Reported measurements

According to lab measurements, PbPo (NaCl type, Fm-3m, 8 atoms per cell, 298 K) has a volume of the conventional unit cell of 286 Å³.

According to lab measurements, EuSi2Ag2 (I4/mmm, 10 atoms per cell, diffraction) has a volume of the conventional unit cell of 194 Å³.

According to lab measurements, PuCo2 (MgCu2 type, Fd-3m, Z = 8) has a volume of the conventional unit cell of 357 Å³.

In the laboratory, (NSF)4 (P-421c, 24 atoms per cell, single crystal, X-ray diffraction) shows a volume of the conventional unit cell of 363 Å³.

In the laboratory, CHON (C2/c, 80 atoms per cell, 293 K, diffraction) shows a volume of the conventional unit cell of 757 Å³.

In the laboratory, MoSi2 (CrSi2 type, hexagonal, P6222, 9 atoms per cell, 300 K) shows a volume of the conventional unit cell of 120 Å³.

According to lab measurements, NpSe (NaCl type, Fm-3m, 8 atoms per cell) has a volume of the conventional unit cell of 196 Å³.

In the laboratory, AlBi2Se2BrCl4 (P-1, Z = 2, 293 K, diffraction) shows a volume of the conventional unit cell of 568 Å³.

According to lab measurements, DyCu2Ge2 (CeAl2Ga2 type, I4/mmm, Z = 2) has a volume of the conventional unit cell of 167 Å³.

According to lab measurements, Mn3CuN (Mn4N type, Pm-3m, 5 atoms per cell, 298 K) has a volume of the conventional unit cell of 60 Å³.

In the laboratory, KRb2ScF6 (P21/c, 20 atoms per cell, 150 K, diffraction) shows a volume of the conventional unit cell of 363 Å³.

According to lab measurements, Mn3Cd2O8 (C2/m, 26 atoms per cell, diffraction) has a volume of the conventional unit cell of 292 Å³.

According to lab measurements, NH17GdC6P2O13 (P-1, 80 atoms per cell, 293 K, diffraction) has a volume of the conventional unit cell of 764 Å³.

According to lab measurements, H5C6SeCl3 (P-1, Z = 4, 203 K, diffraction) has a volume of the conventional unit cell of 829 Å³.

In the laboratory, Sc2O3 (bixbyite, Ia-3, Z = 16) shows a volume of the conventional unit cell of 954 Å³.

In the laboratory, KGa2Cl7 (Pna21, Z = 4, diffraction) shows a volume of the conventional unit cell of 1130 Å³.